Computed values

r2SCAN+rVV10 with independent particles and HSE06's gap, at 589 nm predicts that LiGaCl₄ in I4̄ (gap: HSE06, wavelength: 589, thickness: 500) has a sub-direct-gap refractive index n(589 nm) of 1.69 and a double refraction at 589 nm (if that is longer than the direct-gap wavelength) of 0.002. HSEsol gives GeC in R3̄m (+1% uniaxial strain along [1-100]) a theoretical VBM–CBM gap of 1.07 eV. revPBE+D3(BJ) gives AgCuAl(112̄0) in P3m1 (5.6 Å film) a theoretical VBM–CBM gap of 0.00 eV. GGA-PBEsol gives InAlO₃ in P6₃/mmc (at 3 GPa) a static dielectric constant ε0 of 10.0. HSE predicts that Rb₂LiAgPo₂ in P4̄m2 has a HSE06 bulk modulus of 18 GPa, a shear modulus (HSE06) of 10 GPa and a modulus of elasticity (HSE06) of 25 GPa. r2SCAN+rVV10 predicts that Ag₉GaS₆ in P2₁3 has a ΔHf of -0.24 eV/atom. Experiment gives Ag9GaS6 (phase not stated) a formation enthalpy of -393.9 kJ/mol (298 K, EMF). r²SCAN predicts that NaCuZnTe₂ in R3m has a theoretical direct gap Eg^dir of 0.61 eV. r2SCAN+rVV10 gives Rb₂BaSnPo₄ in I4̄2m a magnetization M of 0.00 μ_B/atom. GGA-PBEsol gives GaBAs₂ in I4̄2d a volume of 17.6 Å^3/atom. r2SCAN+rVV10 gives HgB₂O₃F₂ in C2 a modulus of elasticity in shear of 46 GPa and a tensile modulus of 119 GPa. GGA-PBEsol predicts that wurtzite AlN in P6₃mc (at 8 GPa) has a volume of 10.1 Å^3/atom. Measurements on AlN (P63mc) at ambient pressure find a volume of 10.43 Å³/atom (diffraction). GGA-PBE gives NiAl2 in Cmcm a volume of 13.5 Å^3/atom. r²SCAN gives Ag2TlSb in P-6m2 a crystal density of 9.30 g/cm³, an E_hull (compound itself excluded from the hull) of 105 meV/atom, an E_coh of 2.50 eV/atom and a density of states at the Fermi energy of 0.40 per eV per atom. r2SCAN+rVV10 predicts that Ti₅CuSb₂ in I4/mcm has a ΔHf of -0.46 eV/atom. r²SCAN gives Lu₂Zr₃O₉ in P1 a crystal density of 7.41 g/cm³, an E_hull (compound itself excluded from the hull) of 26 meV/atom and an E_coh of 7.44 eV/atom. r2SCAN+rVV10 predicts that Tl₂MgHfS₄ in C2/c has a ΔHf of -1.29 eV/atom. r²SCAN predicts that SrTl₂In in P4/mmm has a crystal density of 8.57 g/cm³, an E_hull (compound itself excluded from the hull) of 76 meV/atom, an E_coh of 2.41 eV/atom and a density of states at the Fermi energy of 0.54 per eV per atom. WC gives HfC in Fm3̄m (on the lattice of TaC) an electronic DOS in a window of about ±0.2 eV centered on the Fermi energy of 0.137 states/eV per atom. r2SCAN+rVV10 gives BSe in P6₃mc an interlayer sliding barrier of 1.04 meV/Å² and a barrier height for layer gliding (at the higher-barrier gap where there are two) of 1.04 meV/Å². GGA-PBEsol gives hcp Y in P63/mmc (at 1 GPa) a theoretical VBM–CBM gap of 0.00 eV. Experimentally, Y (α, P63/mmc) at ambient pressure has a band gap of 0 eV (a metal, no gap). r2SCAN+rVV10 gives ordered RbBr₀.₅Cl₀.₅ in P2₁/m a theoretical VBM–CBM gap of 5.12 eV. HSE predicts that AgAlTe₂ in P4̄m2 has a theoretical VBM–CBM gap of 1.47 eV. As measured, AgAlTe2 (I-42d) has a band gap of 2.27 eV (300 K, room-temperature measurement quoted from Tell et al.). r2SCAN, from the optical spectrum predicts that SrCu₂Ge₂ in I4/mmm has an intraband plasma frequency of 5.83 eV. PBEsol, quasi-harmonic to first order gives Pa2Os3Al9 in Cmcm an average linear thermal expansion coefficient at room temperature (PBEsol) of 8.1 ×10⁻⁶ K⁻¹, a DFT-PBEsol average linear TEC in the range 300–1000 K of 8.9 ×10⁻⁶ K⁻¹, a thermodynamic Gruneisen parameter γth from PBEsol at room temperature of 1.65 and a PBEsol thermal pressure coefficient at room temperature of 3.71 MPa/K.